{"compound": "Hf3Rh3Ni2B", "space_group": "P-62m", "method": "HSE06 hybrid DFT", "DOS within ~0.4 eV of EF [states/eV per atom]": 0.261}
{"compound": "triclinic C24H16Cl2CuN2O4", "space_group": "P-1", "method": "r2SCAN+rVV10", "Nv at 300 K [per cm³]": 9.8e+20, "valence-band separation Ev1 − Ev2 within the VBM spin channel [eV]": 0.57, "magnitude of the VBM offset between spin channels [eV]": 0.49}
{"compound": "LiC5", "space_group": "Cmmm", "method": "isotropic Eliashberg theory in PBEsol", "superconducting critical temperature Tc from the isotropic Eliashberg equations [K]": 0.3}
{"compound": "triclinic La3CBr5", "space_group": "P-1", "method": "r2SCAN+rVV10", "formation energy relative to the convex hull [meV per atom]": 13, "cohesive energy Ec [eV per atom]": 4.98, "ρ_calc [g/cm³]": 4.81}
{"compound": "rhombohedral MgRh3Ge7", "space_group": "R-3c", "method": "r2SCAN meta-GGA", "bare plasma frequency ωpl [eV]": 2.81, "rms electron group velocity at EF [×10⁵ m/s]": 4.74, "figure of merit ρ0λ [×10⁻¹⁶ Ω m²]": 30.8, "minimum plasma frequency [eV]": 2.06, "maximum plasma frequency [eV]": 3.12, "ρλ product along the best axis [×10⁻¹⁶ Ω m²]": 25.7}
{"compound": "cubic sodium bromide (100)/α-Nd2S3(101)", "method": "r2SCAN+rVV10", "ideal work of separation [J m-2]": 0.502, "minimum atom–atom distance between film and substrate [Å]": 2.83, "interface dipole [eV]": -0.441}
{"compound": "YPdZn", "space_group": "Cmcm", "method": "r2SCAN meta-GGA", "real part of the dielectric function at 633 nm": -9.1, "imaginary part of the dielectric function at 633 nm": 12}
{"compound": "Rb2PdHg2Cl8", "space_group": "C2/m", "method": "r2SCAN+SOC", "volume per atom [Å3/atom]": 28.4, "measured": "volume 27.85 Å³/atom (diffraction)"}
{"compound": "orthorhombic RaInSb", "space_group": "Pnma", "method": "r2SCAN+rVV10", "volume per atom [Å3/atom]": 38.5}
{"compound": "orthorhombic GaAl2P2N", "space_group": "Imm2", "method": "vdW-DF-C09", "calculated bandgap [eV]": 0.84}
{"compound": "tetragonal Ag2RhCu", "space_group": "P4mm", "system": "at the lattice parameters of Ir2RhCu", "method": "DFT-LDA", "DOS within ~0.2 eV of EF [states/eV per atom]": 0.925, "mean Fermi speed [10⁵ m/s]": 3.256}
{"compound": "monoclinic SrY5Se6", "space_group": "C2/m", "method": "r2SCAN+rVV10", "bare plasma frequency ωpl [eV]": 4.55, "rms electron group velocity at EF [×10⁵ m/s]": 6.63, "figure of merit ρ0λ [×10⁻¹⁶ Ω m²]": 16.9, "minimum plasma frequency [eV]": 4.07, "maximum plasma frequency [eV]": 5.01, "ρλ product along the best axis [×10⁻¹⁶ Ω m²]": 14.3}